First-principles data

Q: What does HSE06 give for CdGaSbS (Pmn2$_1$)?
A: The calculated band-gap energy is 0.98 eV.

Task: estimate the r²SCAN+SOC result for Mo4Ag (I4/m).
Answer: calculated band-gap energy 0.00 eV

Q: What does GW (G₀W₀@HSE06) give for In$_3$As$_5$F$_{12}$ (P6$_3$mc) (start: HSE06)?
A: The calculated band-gap energy is 4.05 eV.

Task: estimate the HSE06 result for Sr$_2$SiSe$_4$ (P2$_1$/m).
Answer: calculated band-gap energy 3.11 eV

Q: What does TASK give for CdSnO$_3$ (R$\bar{3}$c) ((0001)-plane biaxial strain: -1%)?
A: The calculated band-gap energy is 2.45 eV.
In the lab, unstrained CdSnO3 (Pnma) shows an optical gap of 3.0 eV (at an unstated temperature).

Q: What does HSE06+D3(BJ) give for ordered Si$_{0.75}$Ge$_{0.25}$S$_2$ (P1)?
A: The calculated band-gap energy is 3.71 eV.

Q: What does HSE06 give for CsRb2Br3 (P-3m1)?
A: The calculated band-gap energy is 5.40 eV.

Task: estimate the HSE06 result for Sc6As4TeS (C2/m) (-1% uniaxial strain along [001]).
Answer: calculated band-gap energy 0.00 eV

Task: estimate the HSE06 result for Na$_2$CaOsCl$_8$ (P2/m).
Answer: calculated band-gap energy 1.88 eV

Q: What does HSE06 give for Mg6Al2O9 (P-31m)?
A: The calculated band-gap energy is 6.69 eV.

Q: What does HSE06 give for Cu2SiTe2Se (Cmc21)?
A: The calculated band-gap energy is 1.01 eV.

Q: What does an optimally tuned hybrid with spin-orbit coupling give for LuCuO$_2$ (R$\bar{3}$m)?
A: The calculated band-gap energy is 4.57 eV.

Task: estimate the HSE06 result for KHICl (Pm).
Answer: calculated band-gap energy 4.99 eV

Q: What does r2SCAN give for SrAs$_2$O$_6$ (P6$_3$/mcm)?
A: The calculated band-gap energy is 4.39 eV.

Task: estimate the r²SCANh result for MgCd$_2$Hg$_2$Te$_5$ (I$\bar{4}$m2) (ε_[001] = -1%, uniaxial).
Answer: calculated band-gap energy 1.06 eV

Q: What does r2SCAN give for HfPd4Al3 (R-3m)?
A: The calculated band-gap energy is 0.00 eV.